{"compound": "trigonal Ba₃ZnRuIrO₉", "space_group": "P-3m1, #164", "method": "r2SCAN", "Curie–Weiss θ [K]": -189}
{"compound": "Ni2O(SO4)", "space_group": "I41/amd", "method": "r2SCAN+U", "Curie–Weiss θ [K]": 5.3}
{"compound": "KFe(CO3)2", "space_group": "R-3", "method": "r2SCAN+U", "Curie–Weiss θ [K]": -90}
{"compound": "monoclinic La₂GeRuO₈", "space_group": "C2, #5", "method": "r2SCAN", "Curie–Weiss θ [K]": -75}
{"compound": "trigonal FeGa₂S₄", "space_group": "P-3m1, #164", "method": "r2SCAN+rVV10", "Curie–Weiss θ [K]": 17, "experiment": "Curie-Weiss temperature -160 K (from the magnetic susceptibility)"}
{"compound": "rhombohedral Rb₄MnBr₆", "space_group": "R-3c, #167", "method": "r2SCAN+U+rVV10", "Curie–Weiss θ [K]": -1.8}
{"compound": "hexagonal Mn₅(AsO₄)₃Cl", "space_group": "P6₃/m, #176", "method": "r2SCAN+U", "Curie–Weiss θ [K]": -74}
{"compound": "monoclinic Fe(OH)Br", "space_group": "C2/m, #12", "method": "r2SCAN+U+rVV10", "Curie–Weiss θ [K]": -11}